DFT results

According to r2SCAN+rVV10, KCaAu2Sb2 (space group P-3m1) has an E_f of -0.69 eV atom⁻¹.
According to HSE06, PbFCl-type barium hydride chloride has a computed E_gap of 4.43 eV.
At the PBEsol with the coupling to phonons level, AlMoTi2 (space group Fm-3m, No. 225) shows a linear specific heat coefficient of 11.35 mJ/(mol K²).
At the PBEsol level, InAl2As2Sb (space group I-4m2) shows a hole conductivity effective mass (directional harmonic mean) of 0.127 m_e, a Voigt–Reuss–Hill shear modulus of 31.09 GPa, a VRH-averaged elastic modulus E of 79.46 GPa, a C11 of 107.6 GPa and a C12 of 26.05 GPa.
At the r2SCAN level, cuprous ferrite (CuFeO2) (space group Pna21, No. 33) shows a largest local moment of 3.47 μB, a saturation magnetic polarisation J_s of 0.00 T and an energy gain of the FM state over the most stable alternative spin configuration of -282.3 meV per magnetic atom. Experiment gives CuFeO2 (delafosite, R-3m) an ordered moment of 4.4 μB (for Fe). Experiment gives CuFeO2 (delafossite, rhombohedral, R-3m) a saturation moment per atom of 1.25 μB (powder, in a saturating field, 8 K, pulsed-field magnetization).
At the r2SCAN+rVV10 level, Hg3UO6 (space group R-3) shows a B_0 of 64 GPa.
According to r2SCAN+rVV10, Sc2O2(SO4) (space group C2/c) has a crystal density of 3.99 g/cm3, an E_hull (compound itself excluded from the hull) of 56 meV/atom and a cohesive energy E_c of 6.01 eV atom⁻¹.
According to r2SCAN, NiWMoAl (space group F-43m) (on the lattice of TiWMoAl) has a spin polarization ratio near the Fermi energy of 63.78 % and a max. atomic spin moment m_s of 0.843 μB.
According to VASP (PBEsol), BP, doped with 10^19.05 cm⁻³ Be, grown at 1100 °C with anion share 1 has a log10 of the hole concentration in cm⁻³ of 18.97, an acceptor level above the valence band maximum of 0.0710 eV, a base-10 logarithm of the equilibrium solubility in cm⁻³ of 18.76 and a chemical-potential supersaturation of 0.112 eV.
At the r2SCAN+U level, Cs2MnO6Te (space group P-6m2, No. 187) shows a computed E_gap of 2.83 eV.
According to r2SCAN, Er2Ni2I (space group R-3m) has a cell volume per atom of 22.7 Å³ per atom.
According to PBEsol, body-centered tetragonal indium has a crystal density of 7.449 g/cm3 and a mean NN distance of 3.277 Å. When In (I4/mmm) is measured, the density is 7.31 g/cm³ (A6, 298 K).
At the r2SCAN level, rubidium hexafluorosilicate (Rb2SiF6) (space group Fm-3m, No. 225) shows a crystal density of 3.526 g/cm3, a mean NN distance of 1.989 Å, a lattice constant a of 8.386 Å and a mean bond length between the Rb site and its 12 nearest neighbours of 2.991 Å. Measurements on it find a density of 3.332 g/cm³ and a = 8.45 Å (K2PtCl6 type).
According to PBE, LiPrPtSn (space group F-43m, No. 216) has a cell volume per atom of 20.7 Å³ per atom.
According to PBEsol, titanium aluminum carbide 312 MAX phase has a λ_ep⟨(ħω)²⟩ of 410 meV² and a logarithmically averaged phonon energy ħω_log of 36.9 meV.
At the GW (G0W0@PBE) level, zinc-blende AlP (space group F-43m) (-1.2% biaxial strain in the (001) plane) shows a computed E_gap of 2.20 eV. As measured, unstrained AlP (F-43m) has a band gap of 2.45 eV (300 K, indirect absorption edge).
According to r2SCAN, rock-salt titanium carbide has an electron-phonon mass enhancement parameter λ of 0.204 and a conduction-electron mean free path at 300 K of 23.26 nm.
According to HSE06, Pb2ScSbO6 (space group P312) has a computed E_g (direct) of 4.17 eV, a crystal density of 4.82 g/cm3 and an E_hull (compound itself excluded from the hull) of 16 meV/atom.
At the r2SCAN level, Ni2MnSi (space group Fm-3m) shows a largest local moment of 3.58 μB, a saturation magnetic polarisation J_s of 1.10 T, an abs(P(E_F)) of 23 % and an energy gain of the FM state over the most stable alternative spin configuration of 71.7 meV per magnetic atom.
At the MACE-MPA-0 (machine-learned potential) level, AgAlCuTi (space group P4mm, No. 99) shows a lowest zone-center optical phonon frequency (negative if imaginary) of 108.4 cm^-1.
At the r2SCAN level, CoPW (space group Pnma, No. 62) shows a computed E_gap of 0.00 eV.
According to r2SCAN, LaLu3O6 (space group P21/m) has a magnetic moment per atom of 0.00 μB per atom.
According to PBEsol, hexagonal diamond silicon (at 8 GPa) has a lattice constant a of 3.730 Å, a unit-cell parameter c of 6.178 Å, a crystal density of 2.507 g/cm3, a mean NN distance of 2.291 Å, a shortest center-to-vertex distance in the Si coordination polyhedron of 2.291 Å and a distance from silicon to the furthest atom in its first coordination sphere of 2.307 Å. Measurements on Si (diamond type, Fd-3m) at ambient pressure find a density of 2.33 g/cm³. Measurements on Si (δ-Si, α-La type, P63/mmc) at ambient pressure find a = 3.8, c = 6.28 Å (decompressed from β-Si).
At the r2SCAN level, LiPbZr2 (space group Fm-3m, No. 225) shows a computed E_gap of 0.00 eV.